- Al2BeC2 [P-3m1]: DFT (PBEsol) conduction-band effective mass 0.38 m_e
- MnCsCl3 [R-3m]: r²SCAN+U+rVV10 theoretical density 3.55 g/cc, E_hull (compound itself excluded from the hull) -23 meV/atom; vs lab value: density 3.48 g/cm³ (MnCsCl3 I (rhombohedral, 9-layer), immersion)
- B2 ZnZr: linear response in PBEsol electron-phonon coupling constant λ 0.10
- MnPtCoFe [Pmmm]: DFT (PBEsol) (remark: not the ground state) volume per atom 11.8 A^3/atom
- Nb3KO6 [P-62m]: r2SCAN meta-GGA formation energy from the elements -2.60 eV/atom
- CrUP2O8 [Cm]: r²SCAN+U volume per atom 11.9 A^3/atom
- CuLa2CsSe6 [C2/m]: r²SCAN+rVV10 volume per atom 29.6 A^3/atom
- Eu2SiSe4 [I-42d]: r²SCAN+rVV10 largest site-resolved magnetic moment 6.86 μ_B, saturation magnetic polarisation Js 0.74 T, E(lowest non-FM order) − E(FM) 4 meV per magnetic atom
- Sr2MgMn2Sb2O2 [I4/mmm], double counting: following, kelvin: 600: PBEsol+DMFT at 600 K, paramagnetic PM-phase electronic gap within DMFT 1.0 eV, largest long-lived local moment along one axis in paramagnetic DMFT 4.6 μ_B, largest instantaneous local magnetic moment along one axis from DMFT 4.66 μ_B
- NaNCO [R3m], (0001)-plane biaxial strain: -1.5%: r2SCAN meta-GGA directionally averaged hole effective mass (harmonic mean) 2.237 m_e, strain-induced change in total energy 1.150 meV/atom, average in-plane stress (tensile positive) -0.696 GPa
- VTi2H7 [Cmcm]: DFT (PBEsol) calculated Eg 0.00 eV
- CsAuI4O12 [P1]: r2SCAN meta-GGA theoretical density 5.27 g/cc, E_hull (compound itself excluded from the hull) 10 meV/atom, atomization energy per atom 2.85 eV/atom
- Hf2Ca2Ge2O [I4/mmm]: r2SCAN meta-GGA largest site-resolved magnetic moment 0.07 μ_B, saturation magnetic polarisation Js 0.04 T, unsigned degree of spin polarisation at EF 29 %, E(lowest non-FM order) − E(FM) 5 meV per magnetic atom
- MgNa2SiS4 [C2]: DD-r²SCANH offset of the lowest direct gap above the band gap computed with DD-r²SCANH 0.12 eV
- TiIn2CuO6 [P1]: r²SCAN+U calculated Eg 0.96 eV
- InB4Sb5 [R3m]: PET-OMAD-S (machine-learned potential) Voigt–Reuss–Hill shear modulus 22.13 GPa, Hill Young's modulus EH 59.91 GPa, c11 137.5 GPa, c12 39.46 GPa, c13 45.55 GPa, c33 88.17 GPa
- phenacite-type Ge3N4, (0001)-plane biaxial strain: -1.5%: DFT (PBE) directionally averaged hole effective mass (harmonic mean) 1.622 m_e, strain-induced change in total energy 7.739 meV/atom, average in-plane stress (tensile positive) -6.042 GPa
- CrAu2O4 [I41/amd]: r²SCAN+U theoretical density 7.18 g/cc, E_hull (compound itself excluded from the hull) 139 meV/atom
- K6O7C2 [R-3]: r2SCAN meta-GGA theoretical density 2.37 g/cc, E_hull (compound itself excluded from the hull) 44 meV/atom, atomization energy per atom 4.40 eV/atom
- BeNi4As [Pmc21]: r2SCAN meta-GGA volume per atom 10.6 A^3/atom
- OsGd2B6 [Pbam]: r2SCAN meta-GGA net spin moment 1.56 μB/atom
- CaO2 [Pnma]: HSE06 hybrid DFT calculated minimum vertical gap between the valence and conduction bands 5.05 eV
- LiNiH2 [R-3m]: r2SCAN meta-GGA theoretical density 4.14 g/cc, E_hull (compound itself excluded from the hull) 92 meV/atom, atomization energy per atom 2.93 eV/atom, D(EF) 0.20 per eV per atom
- Al3GaAs4 [I-42m]: r²SCAN+rVV10 theoretical density 4.12 g/cc, atomization energy per atom 3.88 eV/atom
- Al3NP2 [P3m1]: PET-OMat-S (machine-learned potential) formation energy from the elements -0.61 eV/atom
- Mo2TiTa [P2/m]: MACE-MPA-0 (machine-learned potential) lowest q = 0 optical phonon frequency ν_opt (minus sign if imaginary) 133.5 cm-1
- B2 CuPd, (110)-plane biaxial strain: +3%, cell clamped out of plane: DFT (PBE) calculated Eg 0.00 eV; vs lab value: unstrained CuPd (Pm-3m): band gap 0 eV (metallic, no gap)
- CuBS2 [I-42d]: DD-r²SCANH with spin-orbit coupling calculated Eg 2.82 eV; vs lab value: optical gap 3.61 eV (at an unstated temperature, by diffuse reflectance, on a powder)
- Re2CoGaGe4 [P-1]: the learned potential PET-OMATPES, at its own relaxed structure and not DFT's V0 (MLIP-relaxed structure) 15.35 A^3/atom, MLFF-predicted E_form after MLFF relaxation 0.043 eV/atom, MLIP energy above competing phases (MLIP-relaxed structures) 101 meV/atom
- Mo2WTa [Fm-3m]: DFT (PBE) lowest q = 0 optical phonon frequency ν_opt (minus sign if imaginary) 160.6 cm-1
- Cs2FeAuF6 [Fm-3m]: r²SCAN+U theoretical density 5.95 g/cc
- Ta [Im-3m], +1% biaxial strain in the (001) plane: r2SCAN meta-GGA basal-plane resistivity due to electron-phonon scattering at 300 K 15.19 uOhm cm, ρc (phonon-limited, 300 K) 14.50 uOhm cm, electron-phonon mass enhancement parameter λ 1.043, 300 K electron mean free path 3.266 nm; vs lab value: unstrained Ta (Im-3m): resistivity 13.4 μΩ cm (293 K), electron–phonon coupling constant 0.65 (by McMillan's formula, from Tc and Debye temperature, mu* = 0.13); unstrained Ta (bcc, Im-3m): resistivity 12.45 μΩ cm (298 K)